In experiments on Y2Si2O7 (P-1), the volume is 11.89 Å³/atom (diffraction).
Q: What does r²SCAN give for α-YDS?
A: The mean atomic volume is 12 A^3/atom.

Q: What does r²SCAN give for KLiTlF5 in C2/c?
A: The n-type DOS effective mass is 0.92 mₑ, the effective DOS N_c (T = 300 K) is 2.2e+19 cm⁻³, the spacing of the two lowest CBs is 1.48 eV, the hole effective mass m_p* is 9.9 mₑ, the valence-band density-of-states effective mass is 16 mₑ and the effective density of states at the valence band edge at 300 K is 1.6e+21 cm⁻³.

Q: What does r²SCAN+rVV10 give for Sr2MnSnSe5 in Cmc2_1?
A: The bulk modulus is 39 GPa.

Task: estimate the r²SCAN result for La5NbN6 in C2/m.
Answer: intensity reflection coefficient at 450 nm 27 %, intensity reflection coefficient at 550 nm 24 %, intensity reflection coefficient at 633 nm 21 % and intensity reflection coefficient at 650 nm 20 %

Q: What does r²SCAN give for TiAuGa in Cmcm?
A: The theoretical electronic band gap E_g with SOC included is 0.00 eV.

Task: estimate the optB86b-vdW result for In5NAs4 in Imm2.
Answer: density of states within about 0.2 eV of the Fermi energy 0.036 states/eV per atom

Q: What does r²SCAN give for YCu2Si2 in P4/nmm?
A: The V_zz at the Y nucleus is 3.31 ×10²¹ V/m² and the η of the EFG at Y is 0.00.

Task: estimate the r²SCAN+U result for Co3Cr(PO4)4 in Pm.
Answer: mean combined spin moment of each Cr atom and the polarization it induces 3 μB

Task: estimate the r²SCAN result for MgS (magnesium sulphide) in R3m.
Answer: elastic stiffness C11 92.0 GPa, elastic stiffness C12 48.9 GPa, elastic stiffness C13 40.5 GPa, elastic stiffness C33 96.0 GPa, elastic stiffness C44 18.9 GPa and elastic stiffness C14 -5.1 GPa

Q: What does r²SCAN+U+rVV10 give for RbCdTiCl6 in Cc?
A: The n-type DOS effective mass is 12 mₑ, the effective DOS N_c (T = 300 K) is 9.8e+20 cm⁻³, the energy offset of the next same-spin conduction band is 0.00 eV, the separation between the spin-up and spin-down conduction band minima is 0.60 eV, the hole effective mass m_p* is 9.8 mₑ and the valence-band density-of-states effective mass is 7.7 mₑ.

Q: What does r²SCAN+rVV10 give for the Zn2Sn2SbAs3(001) surface in C2 (half a layer of Sb termination above Zn)?
A: The isotropic part of the surface stress tensor (positive for tension) is 1.3 N/m.

Q: What does HSE06 give for LiCa3P2H in Pnma?
A: The theoretical band gap is 2.4 eV.